Task: estimate the PBEsol result for Cu3YSb2 (P-3m1, #164).
Answer: volume 18.4 Å³/atom

Task: estimate the PET-OMAD-S (machine-learned potential) result for Pt3Ti3Ge2C (I-4m2, #119).
Answer: volume 16.2 Å³/atom

Q: What does HSE06 give for In7P2As3Sb2 (R3m, #160) (-2.25% [1-100] uniaxial strain)?
A: The volume is 29.1 Å³/atom.

Task: estimate the HSE06 result for Ca2ScIn2GaO8 (Cm).
Answer: volume 13.3 Å³/atom

Q: What does PBEsol give for beta-Ga2O3 (C2/m) (-1.5% biaxial strain in the (010) plane)?
A: The volume is 10.4 Å³/atom.
In the lab, unstrained Ga2O3 (C2/m) shows a volume of 10.44 Å³/atom (273 K, diffraction).

Task: estimate the r²SCAN result for Ta6NiPt3 (Amm2).
Answer: volume 16.5 Å³/atom

Task: estimate the r²SCAN+rVV10 result for AlCs3S3 (P2_1/c, #14).
Answer: volume 33.3 Å³/atom

Task: estimate the r²SCAN result for VIrNiS4 (Imma, #74).
Answer: volume 16.6 Å³/atom

Task: estimate the r²SCAN result for Al5Ir3Y2 (Cmc2_1, #36).
Answer: volume 17.8 Å³/atom

Task: estimate the TM result for CdPt2Sc (P4/mmm, #123) (at 5 GPa).
Answer: volume 16.6 Å³/atom

Task: estimate the rev-vdW-DF2 result for Ge2ZnO2Br2 (P-1, #2).
Answer: volume 19.0 Å³/atom

Task: estimate the PBEsol result for ZnFe2Mn (P4/mmm, #123).
Answer: volume 11.1 Å³/atom

Q: What does PBEsol give for Cu3Pt2Co (Pmmm, #47) (+0.5% equibiaxial strain in (001))?
A: The volume is 12.6 Å³/atom.

Q: What does r²SCAN give for MnZrSi (Pnma, #62)?
A: The volume is 16.2 Å³/atom.

Task: estimate the HISS result for Ag2InGaTe4 (I-42m).
Answer: volume 32.0 Å³/atom

Task: estimate the PET-OMAD-S (machine-learned potential) result for Ni4TaHfSi4 (Cmmm, #65).
Answer: volume 12.9 Å³/atom